DFT results

crystal; symmetry; case; theory; result; measured
Cs2SeF2Cl4; I4/mmm; +2.25% uniaxial strain along [110], other dimensions held; DD-RSH-CAM; calculated smallest direct gap 5.279 eV; -
zinc monosulfide; P3m1; +2% biaxial strain parallel to (10-10); GLLB-SC; calculated smallest direct gap 3.362 eV; unstrained ZnS (zincblende, F-43m): band gap = 3.66 eV (300 K, direct)
carbonyl sulphide; R3m; 0.5 GPa; HSE06+D3; calculated smallest direct gap 6.252 eV; -
magnesium pyrovanadate; C2/m; -; LDA; calculated smallest direct gap 2.634 eV; -
Cs2SiF6; Fm-3m; -; LDA; calculated smallest direct gap 7.452 eV; -
Ga3AlN4; Cm; -; PBEsol+D3; calculated smallest direct gap 2.466 eV; Ga3AlN4 (alloy, P63mc): band gap = 3.95 eV (film, 106 nm, 300 K, spectroscopic ellipsometry)
VCsCl6; R-3m; -; evGW@r2SCAN; calculated smallest direct gap 4.340 eV; -
AlB2P2As; I-4m2; -1% biaxial strain parallel to (001); HSEsol; calculated smallest direct gap 1.434 eV; -
ordered Cd0.5Zn0.5GeAs2; I-4; under uniaxial strain of +1.6% in the [001] direction; HSE06; "calculated smallest direct gap 0.712 eV; energy relative to the unstrained cell 1.240 meV/atom; uniaxial stress, positive in tension 1.040 GPa"; -
Zr3Cd2O8; C2/m; -; r2SCAN; calculated smallest direct gap 3.928 eV; -
SnPbCdSe3; P3m1; at the lattice parameters of MgPbSnSe3; r2SCAN; calculated smallest direct gap 0.537 eV; -
YHBrI; P63mc; under uniaxial strain of -2% in the [0001] direction; RS-DDH; calculated smallest direct gap 4.755 eV; -
Pb2SnS2Se; P-3m1; (11-20) surface, 8.4 Å film; HSE06; calculated smallest direct gap 1.779 eV; -
Rb3NbSeTe3; R3m; -1.2% biaxial strain in the (0001) plane; B1WC; calculated smallest direct gap 2.046 eV; -
MgHCl; P63/mmc; -; WC; calculated smallest direct gap 3.000 eV; -
Li2Pb2STeF2; P4mm; -; rev-vdW-DF2; calculated smallest direct gap 1.298 eV; -